DFT results

PET-OMAD-S (machine-learned potential) gives Ag2CdSnSSe3 in Aem2 a formation energy of -0.27 eV per atom.
DFT (r2SCAN) predicts that Li3RuO4 in P2/c has a 1D u_rms(Li) at 0 K of 0.089 Å, a 1D u_rms(Ru) at 0 K of 0.031 Å and a 1D u_rms(O) at 0 K of 0.055 Å.
DFT (r2SCAN) gives Y2Ru3Ga4 in Fmmm a plasma energy ħω_p of 3.27 eV, an rms band velocity at the Fermi level of 3.65 ×10⁵ m/s, a ρ0λ product of 18.0 ×10⁻¹⁶ Ω m², a smallest principal plasma frequency of 2.75 eV, a maximum plasma frequency of 3.67 eV and a best-axis ρλ of 15.4 ×10⁻¹⁶ Ω m².
As measured, Ti9O17 (P-1) has a volume of 10.53 Å³/atom (diffraction). DFT (r2SCAN) gives Ti9O17 in C2/m an atomic volume of 11.2 Å^3/atom.
DFT-PBEsol gives Ce3Pt4Ge2Si2 in Immm (at 1.5 GPa) a maximum distance from Ge to its first-shell neighbors of 2.458 Å and a dilatation ΔV/V of -1.138 %.
DFT (r2SCAN) gives Nb6PtIn in Pm-3 a second-order elastic constant C11 of 318 GPa, a second-order elastic constant C12 of 121 GPa and a second-order elastic constant C44 of 58.4 GPa.
hybrid DFT (HSE06) gives TlU3O9 in Cmmm a calculated band gap Eg of 2.80 eV.
DFT (r2SCAN) predicts that La2MgHfO6 in R-3 has an O 2p PDOS per atom integrated over occupied states of 5.0 and an oxygen 2p band centre (filled states only, valence band top at zero) of -1.73 eV.
DFT (r2SCAN) predicts that CuZrNS in R-3m has an in-plane electron effective mass m*ab of 0.56 m_e and an electron m* (∥ c) of 9.2 m_e.
r2SCAN+rVV10 with HSE06 band edges gives orthorhombic SiSe2(110)/orthorhombic GeSe(100) an Ev(SiSe2) - Ev(GeSe) of -1.41 eV and an Ec(SiSe2) - Ec(GeSe) of -0.08 eV.
DFT (r2SCAN) predicts that VNi9In2 in P4/mmm has a formation energy of -0.12 eV per atom.
hybrid DFT (HSE06) predicts that Rb4PtP2 in R-3m has a calculated band gap Eg of 1.02 eV.
r2SCAN+rVV10 with HSE06 band edges gives Fm-3m CaF2(111) on R-3 SbI3(0001) an Ev(CaF2) - Ev(SbI3) of -3.57 eV and an Ec(CaF2) - Ec(SbI3) of 3.73 eV.
r2SCAN+rVV10 gives a fluorite-type NiSi2(111)/chalcopyrite-type CuPN2(110) stack (remark: this method failed a lab check: work of separation) a work of separation W_sep of 2.10 J/m².
DFT (r2SCAN) gives Mg2BeHgZn2Te6 in C2 (+2.25% shear strain between [100] and [010]) a frequency of the lowest Γ-point optical mode (negative values denote imaginary frequencies) of 35.05 cm^-1, an orientationally averaged electronic relative permittivity εr,∞ of 7.244 and a n_avg (long-wavelength limit, mean over directions) of 2.692.
hybrid DFT (HSE06) predicts that an yttrium-for-zirconium substitution next to a titanium-for-hafnium substitution in ordered Hf0.5Zr0.5O2 in Pc (an ordered alloy) has a transition level ε(0/-1) measured from the VBM of 0.70 eV, a transition level ε(0/-1) measured down from the CBM of 4.88 eV, a transition level ε(-1/-2) measured from the VBM of 3.91 eV, a transition level ε(-1/-2) measured down from the CBM of 1.68 eV, a transition level ε(-2/-3) measured from the VBM of 5.29 eV and a transition level ε(-2/-3) measured down from the CBM of 0.29 eV.